Simulation summary

We ran r²SCAN+rVV10 on monoclinic UI2Br2 (C2/c) and found that its hole effective mass along a direction 7° from [10−1] is 6.7 m_0, its hole effective mass along a direction 26° from [101] is 11 m_0 and its mh* along b is 25 m_0.
When holes in cubic Rb2NaRhF6 (Fm-3m) is calculated with r²SCAN + spin-orbit coupling (remark: The holes are so heavy that they may hop rather than move in bands, which the calculation assumes), the maximum S²σ/τ at room temperature is 3.5 ×10¹⁰ W/(m K² s), the maximum S²σ/τ at 600 K is 2.5 ×10¹⁰ W/(m K² s) and the maximum S²σ/τ at 900 K is 2.3 ×10¹⁰ W/(m K² s).
We ran HSE06 + spin-orbit coupling on holes in hexagonal antiperovskite Ba3SbN (P63/mmc) and found that its 600 K Seebeck coefficient when doped to 1e+18 carriers per cubic centimeter is 466 μV K⁻¹, its 600 K Seebeck coefficient when doped to 1e+19 carriers per cubic centimeter is 277 μV K⁻¹, its 600 K Seebeck coefficient when doped to 1e+20 carriers per cubic centimeter is 130 μV K⁻¹ and its 600 K Seebeck coefficient when doped to 1e+21 carriers per cubic centimeter is 68 μV K⁻¹.
When tetragonal AgCd2AlTe4 (I-42m) is calculated with HSE06 + spin-orbit coupling, the intrinsic σ/τ at 900 K is 0.00019 ×10¹⁸ per Ω m s.
We ran DFT-r2SCAN on trigonal BiSnTaO6 (P-31c) and found that its mean atomic volume is 13.7 Å3/atom.
We ran r²SCAN+rVV10 on tetragonal Cs2TlAg2Br7 (I4/mmm) and found that its distance between the nearest silver and bromine atoms is 2.64 Å, its distance between the nearest cesium and bromine atoms is 3.58 Å and its distance between the nearest thallium and bromine atoms is 3.61 Å.
When CuAg3Al4O8 (R-3m) is calculated with DFT-r2SCAN, the calculated energy gap is 1.74 eV.
When tetragonal SrNiPtSn2 (P4/nmm) is calculated with PET-OMat-S (machine-learned potential), the mean atomic volume is 22.6 Å3/atom.
We ran DD-RSH-CAM on a Se vacancy defect (VSe) in monoclinic Ba2P2Se6 (P2_1/c) (Wyck. 4e, frac. coords [0.33, 0.52, 0.26]) and found that its (2+/+) thermodynamic transition level above the valence band edge is 0.41 eV, its (2+/+) thermodynamic transition level below the conduction band edge is 3.21 eV, its (+/0) thermodynamic transition level above the valence band edge is 0.66 eV and its (+/0) thermodynamic transition level below the conduction band edge is 2.96 eV.
When antiferroelectric orthorhombic PbHfO3 (absolute temperature 300 K) is calculated with DFT-r2SCAN, the cubic anharmonicity of the forces at classical thermal amplitudes as a percentage of the harmonic term is 14, the four-phonon share of heat-carrying phonon scattering in per cent is 23 and the percentage of lattice thermal conductivity from wave-like tunnelling is 57.
We ran r²SCAN + spin-orbit coupling on monoclinic AsP3 (Cm) (remark: The undoped crystal's own electrons and holes change the coefficient by 10 μV/K or more up to 10¹⁹ per cm³ at 300 K, up to 10²⁰ at 600 K and up to 10²⁰ at 900 K, and the second set's often at heavier doping and lower temperature too. Those values, of which some even have their sign reversed, hang on the gap, and on giving electrons and holes the same relaxation time. r2SCAN usually makes a gap too narrow. HSE06 gives these bands a gap of 0.55 eV) and found that its Seebeck coefficient α (undoped, direction of maximum σ, T = 300 K) is 238 μV K⁻¹, its Seebeck coefficient α (undoped, direction of maximum σ, T = 600 K) is 155 μV K⁻¹, its Seebeck coefficient α (undoped, direction of maximum σ, T = 900 K) is 124 μV K⁻¹, its intrinsic Seebeck coefficient along the second most conductive axis at room temperature is -414 μV K⁻¹, its intrinsic Seebeck coefficient along the second most conductive axis at 600 K is -301 μV K⁻¹ and its intrinsic Seebeck coefficient along the second most conductive axis at 900 K is -264 μV K⁻¹.
When Sc2ZrPd4Ge4 (Immm) is calculated with DFT-r2SCAN, the reflectance at 450 nm is 48 %, the reflectance at 550 nm is 49 %, the reflectance at 633 nm is 50 % and the reflectance at 650 nm is 50 %.
We ran DFT-r2SCAN on hexagonal Co3InGe2 (P6/mmm) and found that its magnetic moment is 0.00 Bohr magnetons per atom.
We ran DFT-r2SCAN on a tetragonal ScMnNi2(100) slab (P4/mmm) and found that its surface formation energy is 1.59 J/m².
When amorphous SiYOxNy (Si:Y = 78:22, O:N = 67:33) is calculated with r²SCAN with HSE06's shift (remark: a learned potential made the glass), the calculated optical band gap Eg from the Tauc plot is 5.194 eV and the n at 633 nm is 1.807.
We ran DFT-HSE06 on monoclinic Tl2FeP2O6 (C2/m) and found that its calculated energy gap is 3.86 eV.
When orthorhombic KCuPuS3 (Cmcm) is calculated with DFT-r2SCAN, the electron effective mass along [100] is 4.2 m_0 and the electron m* (∥ c) is 6.2 m_0.
When Mg6AlO8 (Fm-3m) is calculated with DFT-r2SCAN, the single-crystal elastic constant C11 is 277 GPa, the single-crystal elastic constant C12 is 86.5 GPa and the single-crystal elastic constant C44 is 85.7 GPa.
When YZr2 (Cmcm) is calculated with DFT-r2SCAN, the 4d orbital population per Y atom (occupied states) is 2.2, the barycentre of the filled part of the Y 4d band referenced to the Fermi energy is -1.06 eV, the 4d orbital population per Zr atom (occupied states) is 3.0 and the barycentre of the filled part of the Zr 4d band referenced to the Fermi energy is -1.23 eV.
When triclinic C11H12AgBrN2 (P-1) is calculated with r²SCAN+rVV10, the energy above hull (E_hull) is 204 meV/atom, the cohesive energy Ec is 4.75 eV per atom and the density ρ is 2.20 g/cm^3.
In experiments on unstrained In2Te3 (F-43m), the volume is 35.18 Å³/atom (diffraction). When Bi2Te3-type In2Te3 (+2.25% axial strain in the [11-20] direction) is calculated with HSE06+D3(BJ), the mean atomic volume is 29.1 Å3/atom.
When triclinic BaCu(SO4)2 (P-1) is calculated with DFT-r2SCAN, the G is 30.5 GPa, the modulus of elasticity is 77.5 GPa, the Poisson's ratio is 0.27, the density ρ is 4.26 g/cm^3, the K is 51.2 GPa and the universal anisotropy index A^U is 1.2.
We ran r²SCAN+U on triclinic AgFeV2O7 (P-1) and found that its rms vibrational amplitude of Ag in the a direction at 298 K is 0.134 Å, its rms vibrational amplitude of Ag in the b direction at 298 K is 0.152 Å, its square root of the c-axis mean-square displacement (MSD) of Ag at 298 K is 0.169 Å, its rms vibrational amplitude of Fe in the a direction at 298 K is 0.075 Å, its rms vibrational amplitude of Fe in the b direction at 298 K is 0.081 Å and its square root of the c-axis mean-square displacement (MSD) of Fe at 298 K is 0.085 Å.
We ran DFT-PBEsol on tetragonal Co2FeZn (P4/mmm) and found that its longitudinal sound velocity vl (polycrystalline) is 5.803 km/s, its polycrystalline transverse sound velocity is 2.956 km/s and its θD^el is 441.9 K.
Measurements on LaPO4 (P21/c) find a bulk modulus of 117 GPa (polycrystal). When monoclinic LaPO4 (P2_1/c) is calculated with PBE+D3, the B0 is 111 GPa.
When Y4C7 (P21/c) (at 300 K) is calculated with DFT-r2SCAN, the frequency at 50% cumulative lattice thermal conductivity for 100 nm grains is 81 cm⁻¹ and the frequency at 90% cumulative lattice thermal conductivity for 100 nm grains is 173 cm⁻¹.
When cubic AlB3N4 (P-43m) (-1.5% axial strain in the [110] direction) is calculated with DFT-r2SCAN, the calculated minimum direct energy gap is 4.005 eV.
When a defect pair of a B substitutional on Si and a N vacancy defect (BSi–VN) in β-Si3N4 (P6_3/m) is calculated with DFT-HSE06 (remark: B_Si–v_N(-4) can rearrange into a lower defect; the host may rearrange around B_Si–v_N(-4); B_Si–v_N(-4) may not be converged; shallow levels aren't counted), the most negative thermodynamically stable charge state is -4 e.
When tetragonal RbAcMo2O7 (P4/mmm) is calculated with r²SCAN+U shifted to the HSE06 gap, the calculated absorption onset relative to the band gap is 0.54 eV, the direct optical absorption onset E_onset at 10 μm⁻¹ is 3.21 eV, the direct contribution to the absorption coefficient at 589 nm is 0.46 per μm and the η_max of an ideal 0.5 μm thick solar cell (direct transitions only) is 11.2 %.
When a monoclinic SrCaAgIO6(10-1) slab (Pc) is calculated with DFT-r2SCAN, the surface formation energy is 0.77 J/m².
When a Nb substitutional on Hf (NbHf) in triclinic ordered Hf0.75Ti0.25O2 (P-1) (Wyckoff position 2i (0.22, 0.79, 0.77)) is calculated with r²SCAN with HSE06 band edges, the zero-phonon transition energy for hole capture by the q = 0 defect is 3.71 eV, the lattice relaxation energy for hole capture by the 0 charge state is 0.47 eV, the average vibrational quantum for hole capture by a center of charge 0 is 83 meV, the lower bound on the HR factor for hole capture at charge 0 is 5.7, the classical activation barrier to radiationless hole capture at a centre of charge 0 is 5.61 eV and the peak emission energy Eem for hole capture at charge 0 (if radiative) is 3.24 eV.
Experiment gives LaAg2Si2 (I4/mmm) a volume of 19.63 Å³/atom (diffraction). When orthorhombic LaAg2Si2 (Fmmm) is calculated with DFT-r2SCAN, the mean atomic volume is 19.8 Å3/atom.